Simulation summary

r²SCAN gives strontium metagermanate [P-1] an energy of formation of -2.51 eV per atom.

Experiment gives GaP (F-43m) a formation enthalpy of -100 kJ/mol (298 K, thermochemical tables). HSE06 predicts that zinc-blende GaP [F-43m] has an energy of formation of -0.52 eV per atom.

r²SCAN predicts that TlAg₂AsS₄ [I222] has an energy of formation of -0.23 eV per atom.

SevenNet-l3i5 (machine-learned potential) gives MnCu3Te2Se2 [Cmm2] an energy of formation of -0.22 eV per atom.

r²SCAN+rVV10 gives Ba₅Al₂Se₈ [Cmce] an energy of formation of -2.00 eV per atom.

r²SCAN+rVV10 predicts that Ag₂HgTiS₄ [Pmn2₁] has an energy of formation of -0.63 eV per atom.

r²SCAN gives YAuZn [P6₃/mmc] an energy of formation of -0.74 eV per atom.

AM05 predicts that CaGaSn [P63/mmc] (remark: doubtful: it includes the strain energy of another functional's geometry) has an energy of formation of -0.54 eV per atom.

r²SCAN predicts that Cu2(AsO4)Cl [P21/m] has an energy of formation of -0.98 eV per atom.

r²SCAN+D3(BJ) gives 3R-copper(I) gallium oxide (remark: doubtful: it includes the strain energy of another functional's geometry) an energy of formation of -1.51 eV per atom.

PBEsol predicts that InGa₂BSb₄ [R3m] has an energy of formation of 0.17 eV per atom.

r²SCAN gives YAgAu₃ [P2₁/m] an energy of formation of -0.55 eV per atom.